Cs2HfCl6 [P-3m1]
functional: DD-r2SCANH with spin-orbit coupling
theoretical band gap: 7.4 eV
observed: Cs2HfCl6 (Fm-3m): optical gap 5.6 eV (powder, photoluminescence excitation maximum of the intrinsic 375 nm emission)

cubic K2LiAlH6
functional: DFT-r2SCAN
theoretical band gap: 3.1 eV

cristobalite-like boron phosphate, at a pressure of 8 GPa
functional: HSE06@PBE
theoretical band gap: 9.9 eV

BiBr3 [C2/m]
functional: HSE06+D3
theoretical band gap: 3.4 eV

CaMgSi (calcium magnesium silicide) [No. 62]
functional: DD-r2SCANH
theoretical band gap: 0.4 eV
observed: band gap 0.26 eV (photoemission)

LaSBr (lanthanum sulfide bromide) [No. 14]
functional: DFT-HSE06
theoretical band gap: 3.7 eV

rock-salt boron phosphide
functional: HSE03
theoretical band gap: 0.0 eV
observed: BP (F-43m): band gap 2.0 eV (298 K)

RbICl [I4/mmm]
functional: DFT-PBE
theoretical band gap: 2.4 eV

AuInCl6 [No. 5]
functional: DFT-HSE06
theoretical band gap: 2.4 eV

Li2ZnSn [Fm-3m]
functional: DFT-r2SCAN
theoretical band gap: 0.0 eV

NaNbO2 [No. 194]
functional: DFT-HSE06
theoretical band gap: 2.3 eV

LaAgO2 [R-3m]
functional: DFT-HSE06
theoretical band gap: 4.2 eV

InGaMgO4 [No. 160]
functional: DFT-PBE
theoretical band gap: 2.2 eV

SrThN2 [R-3m]
functional: HSE06 with spin-orbit coupling
theoretical band gap: 1.5 eV

KLaS2 (potassium lanthanum sulfide) [No. 166], +3% biaxial strain parallel to (0001)
functional: DFT-r2SCAN
theoretical band gap: 3.1 eV
observed: KLaS2 (R-3m): band gap 3.82 eV (doped, band edge in photoluminescence excitation)

Zn2HfSnO6 [P21/c]
functional: HSE06@PBE
theoretical band gap: 4.2 eV